{"formula": "copper zinc titanium selenide Cu2ZnTiSe4", "sg": "#121", "xc": "r²SCAN", "V/N [Å^3/atom]": 21.9}
{"formula": "CsPCl6", "sg": "#216", "xc": "HSE", "V/N [Å^3/atom]": 35.6}
{"formula": "Ca-Mg-Ga compound Ca3Mg4Ga4", "sg": "#71", "xc": "r²SCAN", "V/N [Å^3/atom]": 23.5}
{"formula": "Na3MoO4Cl", "sg": "#129", "experimental value": "volume 16.66 Å³/atom (296 K, diffraction)", "xc": "optB86b-vdW", "V/N [Å^3/atom]": 16.6}